Calculated properties

With r²SCAN+D3(BJ)-ATM, we obtain for rhombohedral ZnSrSi2O6 (R-3) a static dielectric constant ε0 of 9.
Calculations on orthorhombic InSb3S6 (Cmc2_1) (non-spin-polarized) with HSE06+D3 yield a computed band-gap energy of 2.0 eV.
With HSE06 + SOC, we obtain for electrons in Ag3PO4 (I-42m) a maximum S²σ/τ at 300 K of 2.7 ×10¹⁰ W/(m K² s), a maximum S²σ/τ at 600 K of 7.5 ×10¹⁰ W/(m K² s) and a maximum S²σ/τ at 900 K of 14 ×10¹⁰ W/(m K² s).
With DFT (r2SCAN), we obtain for cubic NiCuTe (F-43m) an ωp of 5.68 eV, a Fermi velocity vF (rms) of 6.34 ×10⁵ m/s and a product of resistivity and mean free path of 9.81 ×10⁻¹⁶ Ω m².
With PET-OMat-S+D3(BJ) (machine-learned potential), we obtain for Ca2SbN3 (C2/c) a formation energy of -0.7 eV/atom.
Calculations on monoclinic Co2MgLa8 (C2/m) with DFT (r2SCAN) yield an absolute value of eQV_zz/h at the cobalt nucleus of 62.9 MHz and a highest Co NQR frequency of 13.0 MHz.
Calculations on rhombohedral SnLa2Sb (R-3m) with DFT (r2SCAN) yield an E_surf for the lowest-energy termination of the most easily formed face of 0.50 J/m^2 and a WF of the most easily formed facet in its most stable termination of 2.75 eV.
Calculations on orthorhombic I (Cmce) with DFT (LDA) yield a mean atomic volume of 36 A^3/atom. In experiments on it, the volume is 42.63 Å³/atom (diffraction).
With DFT (r2SCAN), we obtain for BaPdAuSn2 (P4/nmm) an interband contribution to ε2 at 0.5 eV of 33, an interband contribution to ε2 at 0.75 eV of 34, an interband contribution to ε2 at 1 eV of 38, an interband contribution to ε2 at 1.25 eV of 36, an interband contribution to ε2 at 1.5 eV of 17 and an interband contribution to ε2 at 2 eV of 13.
With DFT (r2SCAN), we obtain for orthorhombic IrCoY2Si4 (Amm2) an elastic stiffness C11 of 214 GPa, an elastic stiffness C12 of 79.8 GPa, an elastic stiffness C13 of 125 GPa, an elastic stiffness C22 of 191 GPa, an elastic stiffness C23 of 94.9 GPa and an elastic stiffness C33 of 237 GPa.
With r²SCAN+rVV10, we obtain for glassy (ZrO2)0.608(Ta2O5)0.266(HfO2)0.127 (remark: a learned potential made the glass) an amorphous limit of thermal conductivity (Cahill–Pohl) at 300 K of 0.94 W/(m K), a high-temperature limit of the Cahill-Pohl minimum thermal conductivity of 1.0 W/(m K), a P-wave velocity VP of 4.95 km/s and a transverse sound velocity of 2.58 km/s.
Calculations on orthorhombic GaAu8Y2 (Immm) with DFT (r2SCAN) yield an Y 4d contribution to N(EF) in states per eV per Y atom of 0.63, an Au 5d contribution to N(EF) in states per eV per Au atom of 0.061, a Ga 4s contribution to N(EF) in states per eV per Ga atom of 0.12 and a Ga 4p contribution to N(EF) in states per eV per Ga atom of 0.36.
With r²SCAN+rVV10, we obtain for Sr6NiRh (C2/m) an area-normalized exfoliation energy of 42.6 meV/Å², an energy per atom required to isolate a layer from the bulk of 272 meV per atom, a Fermi-level DOS of the isolated layer of 0.39 per eV per atom, a work function of the layer of 2.48 eV and a layer thickness between outermost atomic planes of 3.91 Å.
With DFT (r2SCAN), we obtain for rhombohedral Y8CP3Se3 (R-3m) a ρλ along the worst axis of 40.1 ×10⁻¹⁶ Ω m².
With r²SCAN+U, we obtain for triclinic Co4Sr3BaO12 (P1) an elastic stiffness C44 of 43.7 GPa, an elastic stiffness C55 of 33.1 GPa, an elastic stiffness C66 of 20.1 GPa, an elastic stiffness C14 of -1.2 GPa, an elastic stiffness C15 of -11.6 GPa and an elastic stiffness C16 of 1.2 GPa.
With DFT-PBEsol, we obtain for scheelite-type SrMoO4 (I41/a) an ω_max(Γ) with LO-TO splitting of 903 cm-1.
With hybrid DFT (HSE06), we obtain for monoclinic BiTl2P2S7 (C2/c) (cell and ions relaxed in r2SCAN+rVV10) a computed smallest direct band-gap energy Eg,dir of 2.89 eV.
Calculations on rhombohedral RhMnNi2O6 (R3) with r²SCAN+U yield an ωp of 1.19 eV, a Fermi velocity vF (rms) of 1.09 ×10⁵ m/s, a product of resistivity and mean free path of 41.0 ×10⁻¹⁶ Ω m², a lowest plasma frequency ωp of 1.10 eV, a maximum plasma frequency of 1.35 eV and a resistivity × MFP along the best axis of 33.7 ×10⁻¹⁶ Ω m².
With DFT (r2SCAN), we obtain for monoclinic Ge2Se3S (Cm) an index of refraction (polarization at polar angle 14° from z, azimuth 180° from x) of 2.067, an index of refraction (polarization at polar angle 76° from z, azimuth 0° from x) of 2.216 and a nb of 2.649.
Calculations on orthorhombic Ca2SrS3 (Immm) with DFT (r2SCAN) yield a B/G of 1.46, a speed of sound (longitudinal) of 6.11 km/s, a transverse sound velocity of 3.65 km/s, an average sound speed v_avg of 4.04 km/s, a Debye temp. of 414 K and a minimum lattice thermal conductivity of 0.88 W/(m K).
Calculations on tetragonal NpCuF6 (I4/m) with DFT (r2SCAN) yield a minimum copper–fluorine bond distance d_min of 1.92 Å and a minimum neptunium–fluorine bond distance d_min of 2.12 Å.
Calculations on Cmcm YGe (010)/Ibam Ti6Ge5 (011) with r²SCAN+rVV10 yield a work of separation (WoS) of 2.41 J/m^2, a shortest interfacial contact distance of 2.50 Å and a Φ(YGe) − Φ(Ti6Ge5) of 0.57 eV.
Calculations on orthorhombic In2Pd5Mn (Fmmm) with DFT (r2SCAN) yield a Mn 3d contribution to N(EF) in states per eV per Mn atom of 0.14, a Pd 4d contribution to N(EF) in states per eV per Pd atom of 0.22, an In 5s contribution to N(EF) in states per eV per In atom of 0.051 and an In 5p contribution to N(EF) in states per eV per In atom of 0.36.
With DFT (r2SCAN), we obtain for orthorhombic RhLaO3 (Imma) a conduction-band effective mass along c of 1.1 mₑ, a me*[100] of 1.6 mₑ and a me*[010] of 2.3 mₑ.